{"compound": "cesium lithium molybdenum fluoride CsLiMoF₆", "space_group": "C2", "method": "r2SCAN+U", "distance to the convex hull [meV per atom]": 25, "mass per unit volume [g/cm³]": 3.57}
{"compound": "Pd-Cu-Ga compound PdCu₃Ga₈", "space_group": "Pm3̄m", "method": "r2SCAN meta-GGA", "modulus of rigidity (G) [GPa]": 31.9, "modulus of elasticity in tension [GPa]": 86.1, "Poisson coefficient": 0.35, "mass per unit volume [g/cm³]": 7.30, "bulk modulus −V(∂P/∂V) [GPa]": 96.1, "universal anisotropy index (5G_V/GR + KV/KR − 6)": 0.88}
{"compound": "Sc6VO12", "space_group": "R-3", "system": "(21-34) surface, ending in ScO3 over Sc4VO6", "method": "r2SCAN meta-GGA", "specific surface energy [J m-2]": 1.04}
{"compound": "59.5SnO₂–10.7In₂O₃–21.4SiO₂–8.3Ga₂O₃ glass (mol%)", "method": "r2SCAN meta-GGA", "remark": "a learned potential made the glass", "dielectric constant κ (static)": 12.106}
{"compound": "Zr-Cr-Pt compound Zr₂CrPt", "space_group": "P4/mmm", "method": "r2SCAN meta-GGA", "interband ε2 averaged over 800–2500 nm": 35}
{"compound": "Ti-In compound Ti₃In", "space_group": "Pm3̄m", "method": "PBEsol+DMFT", "largest paramagnetic-state d-shell local moment at long times [μ_B]": 0.300, "max. instantaneous d moment [μ_B]": 1.699, "quasi-particle mass in units of the bare band mass": 1.326}
{"compound": "wurtzite AlAs", "space_group": "P63mc", "method": "GGA-PBEsol", "incompressibility [GPa]": 72, "experiment": "AlAs (F-43m): bulk modulus = 74 GPa (X-ray diffraction in a diamond anvil cell)"}
{"compound": "TiNi15Sb4", "space_group": "P4/mmm", "method": "r2SCAN meta-GGA", "Bader partial charge averaged over Ti sites [e]": 1.46, "Bader partial charge averaged over Ni sites [e]": -0.18, "Bader partial charge averaged over Sb sites [e]": 0.30}
{"compound": "LaAgPoS", "space_group": "R3̄m", "method": "r2SCAN shifted to the HSE06 gap+SOC", "ordinary index no at 589 nm (E ⊥ c)": 3.74, "refractive index along the c axis at 589 nm": 4.00}
{"compound": "P63/mmc Hf2S(0001) on Ia-3 Y2O3(110)", "method": "r2SCAN+rVV10", "shortest interatomic distance across the interface [angstrom]": 2.03, "interfacial dipole shift [eV]": 3.16}
{"compound": "lanthanum lutetium oxide La₃LuO₆", "space_group": "P3m1", "system": "under 10 GPa pressure", "method": "r2SCAN meta-GGA", "V/N [Å3/atom]": 14.5}
{"compound": "bismuth chromium tin oxide BiCrSnO₆", "space_group": "P4₂nm", "method": "r2SCAN+SOC", "orbital moment per Cr atom (M ∥ a) [μ_B]": -0.034}
{"compound": "Hf-Pd-Zn compound Hf₂PdZn₃", "space_group": "P6/mmm", "method": "r2SCAN meta-GGA", "Hf 5d projected DOS at the Fermi level (states/eV per Hf atom)": 1.21, "Pd 4d projected DOS at the Fermi level (states/eV per Pd atom)": 0.28, "Zn 3d projected DOS at the Fermi level (states/eV per Zn atom)": 0.020}
{"compound": "Ag₂CdGeS₄", "space_group": "I4̄2m", "method": "r2SCAN meta-GGA", "average volume of silver atoms by Bader partitioning [Å^3]": 22.2, "average volume of cadmium atoms by Bader partitioning [Å^3]": 20.6, "average volume of germanium atoms by Bader partitioning [Å^3]": 13.2, "average volume of sulfur atoms by Bader partitioning [Å^3]": 26.4}
{"compound": "BaRuO3", "space_group": "P3m1", "method": "r2SCAN meta-GGA", "conduction-band effective mass parallel to the ab plane [m0]": 4.7, "electron effective mass along c [m0]": 1.2}
{"compound": "BaLaY3Si3O13", "space_group": "P63", "method": "r2SCAN meta-GGA", "modulus of rigidity (G) [GPa]": 64, "modulus of elasticity in tension [GPa]": 165}
{"compound": "silver copper indium fluoride AgCuInF₆", "space_group": "C2/c", "method": "r2SCAN+U", "electric field gradient Vzz at Ag [×10²¹ V/m²]": 3.42, "asymmetry parameter η of the Ag EFG tensor": 0.18, "electric field gradient Vzz at Cu [×10²¹ V/m²]": 29.0, "asymmetry parameter η of the Cu EFG tensor": 0.05, "magnitude of e²qQ/h at the Cu site [MHz]": 154, "highest ν_NQR(Cu) [MHz]": 77.3}
{"compound": "Mn-Co-Al compound Mn₂Co₃Al", "space_group": "P3̄m1", "method": "r2SCAN meta-GGA", "remark": "the magnetic order is undecided", "largest local moment [μ_B]": 2.91, "μ0M [T]": 1.37, "abs(P(EF)) [%]": 88, "energy change from FM to the most stable non-FM ordering [meV per magnetic atom]": 2}
{"compound": "Lu-Pb compound Lu₅Pb₃", "space_group": "P6₃/mcm", "method": "r2SCAN meta-GGA", "volume-normalized absorption cross section of a small nanosphere in water (400–700 nm) [μm²/μm³]": 13, "volume-normalized absorption cross section of a small nanosphere in water (700–1350 nm) [μm²/μm³]": 4.1}
{"compound": "Sr2MgUS5", "space_group": "Cmc21", "method": "r2SCAN meta-GGA", "me* [m0]": 8.30}
{"compound": "Cu₂CdSnSe₃S", "space_group": "Cm", "method": "HSE06 hybrid DFT", "computed smallest direct band-gap energy Eg,dir [eV]": 0.74, "computed band gap with SOC [eV]": 0.68, "computed lowest direct bandgap including spin-orbit interaction [eV]": 0.68}
{"compound": "GePb₂C₂Sn", "space_group": "P3m1", "method": "r2SCAN-L", "V/N [Å3/atom]": 22.1}
{"compound": "LaTe₂S", "space_group": "Cmcm", "method": "r2SCAN+rVV10", "layer-to-layer distance in the crystal [angstrom]": 12.63, "min. interlayer contact length [angstrom]": 4.32}
{"compound": "sodium titanium selenide Na₂TiSe₃", "space_group": "Imm2", "method": "r2SCAN meta-GGA", "computed band gap [eV]": 1.86}